Simulation summary

## C$_{14}$H$_{13}$N$_{5}$OZn (P$\bar{1}$, triclinic)
r²SCAN+rVV10 results
modulus of elasticity in shear: 5.2 GPa
tensile modulus: 13.8 GPa
Poisson's ratio ν: 0.34
D$_{calc}$: 1.72 g/cm^3
bulk modulus under hydrostatic loading: 14.2 GPa
A$_{U}$: 2.9

## Ag2GeS3 (Cmc21)
HSEsol results
calculated direct band gap: 1.80 eV
experiment: smallest direct gap 2.13 eV (powder, UV-vis diffuse reflectance)

## AlGeTe$_{3}$ (P$\bar{3}$1m, trigonal)
r²SCAN+rVV10 results
root-mean-square displacement of Al along one axis at 0 K: 0.059 Å
root-mean-square displacement of Ge along one axis at 0 K: 0.043 Å
root-mean-square displacement of Te along one axis at 0 K: 0.041 Å

## MgZnS2 (Pmc21)
r²SCAN results
calculated band gap of the nonpolar reference structure: 2.30 eV

## BaMo$_{2}$O$_{2}$(P$_{2}$O$_{7}$)$_{2}$ (P2$_{1}$/c, monoclinic)
r²SCAN+U results
E$_{f}$: -2.5 eV/atom

## alpha-MnMoO4-type chromium vanadate
r²SCAN + spin-orbit coupling results
magnetocrystalline anisotropy energy per unit volume: 0.024 MJ/m³
E$_{MCA}$: 0.011 meV per magnetic atom

## CaMnAmTiO$_{6}$ (Pc, monoclinic)
r²SCAN+U results
energy above the convex hull: 32 meV/atom
D$_{calc}$: 6.95 g/cm^3
ΔE$_{f}$ with SOC: -3.072 eV/atom

## Y$_{2}$PdPt$_{3}$In$_{2}$ (P3m1, trigonal)
r²SCAN results
V$_{zz}$(Pd): -5.85 ×10²¹ V/m²
Pd-site field-gradient asymmetry parameter: 0.00
unsigned quadrupole coupling constant (QCC) of Pd: 93.4 MHz
highest nuclear quadrupole resonance frequency of palladium: 28.0 MHz

## Sr$_{3}$Sc$_{4}$O$_{9}$ (R3, rhombohedral)
HSE results
calculated direct band gap: 5.40 eV

## MgPdPtIn (F-43m)
r²SCAN results
electronic density of states at the Fermi level N(E$_{F}$): 0.36 per eV per atom

## CuIn4SbS8 (R3m)
r²SCAN results
elastic constant C$_{11}$: 113 GPa
elastic constant C$_{12}$: 54.8 GPa
elastic constant C$_{13}$: 49.6 GPa
elastic constant C$_{33}$: 108 GPa
elastic constant C$_{44}$: 22.3 GPa
elastic constant C$_{14}$: 9.8 GPa

## Ru$_{4}$RhAl$_{5}$ (P4/m, tetragonal)
SG4 results
calculated E$_{gap}$: 0.0 eV